We ran BLYP on Co2Cu7 in P-31m and found that its magnetic moment per atom is 0.31 μB/atom.
We ran r2SCAN+rVV10 on Bi3O4 in Fm-3m and found that its magnetic moment per atom is 0.00 μB/atom.
When CsVP2S7 in C2 is calculated with r2SCAN, the magnetic moment per atom is 0.00 μB/atom.
When Ba2NiCu2 in R-3m is calculated with r2SCAN+rVV10, the magnetic moment per atom is 0.00 μB/atom.
We ran r2SCAN on HfCo4Ga3 in P4/mmm and found that its magnetic moment per atom is 0.00 μB/atom.
We ran r2SCAN on Co2Ni2Rh in C2/m and found that its magnetic moment per atom is 1.25 μB/atom.
When Ag3Mg4F12 in Im-3 is calculated with r2SCAN, the magnetic moment per atom is 0.05 μB/atom.
Measurements on YFe3 (R-3m) find a saturation moment per atom of 1.31 μB. We ran HSEsol on YFe3 in R-3m and found that its magnetic moment per atom is 1.80 μB/atom.
We ran r2SCAN on Fe3Pt2 in P4/mmm and found that its magnetic moment per atom is 2.00 μB/atom.
When Ca7MgPt24O48 in Cmmm is calculated with r2SCAN, the magnetic moment per atom is 0.00 μB/atom.
When MgMnFeO4 in P4_122 is calculated with r2SCAN+U, the magnetic moment per atom is 0.14 μB/atom.
When FeNiHf2O6 in R3 is calculated with PBEsol, the magnetic moment per atom is 0.60 μB/atom.
We ran PBE+U on MnGeP2 in I-42d (remark: in its own antiferromagnetic order) and found that its magnetic moment per atom is 0.00 μB/atom.
We ran r2SCAN on LaY2H6 in Immm and found that its magnetic moment per atom is 0.00 μB/atom.
When Mn3NiP4 in Pm is calculated with r2SCAN, the magnetic moment per atom is 0.00 μB/atom.
When TiW2CoB3 in Cmcm is calculated with r2SCAN, the magnetic moment per atom is 0.00 μB/atom.
We ran r2SCAN+rVV10 on NaSc3Cl8 in R-3m and found that its magnetic moment per atom is 0.00 μB/atom.
We ran r2SCAN+U on CuCd4O5 in C2/m and found that its magnetic moment per atom is 0.00 μB/atom.
When MnIr2Al3 in P4/mmm (-3.6% biaxial strain in the (110) plane) is calculated with r2SCAN, the magnetic moment per atom is 0.41 μB/atom.
We ran PBEsol on TaFe3 in Pm-3m and found that its magnetic moment per atom is 0.71 μB/atom.
We ran r2SCAN+U on CaYNiF7 in P6_3mc (remark: the magnetic order is undecided) and found that its magnetic moment per atom is 0.20 μB/atom.
When Hf2Ti3GeO12 in Cmm2 is calculated with r2SCAN, the magnetic moment per atom is 0.00 μB/atom.
When La4Au2O in I4/mmm is calculated with r2SCAN, the magnetic moment per atom is 0.03 μB/atom.
When As7Te7Cl6F in R3 is calculated with r2SCAN+rVV10, the magnetic moment per atom is 0.00 μB/atom.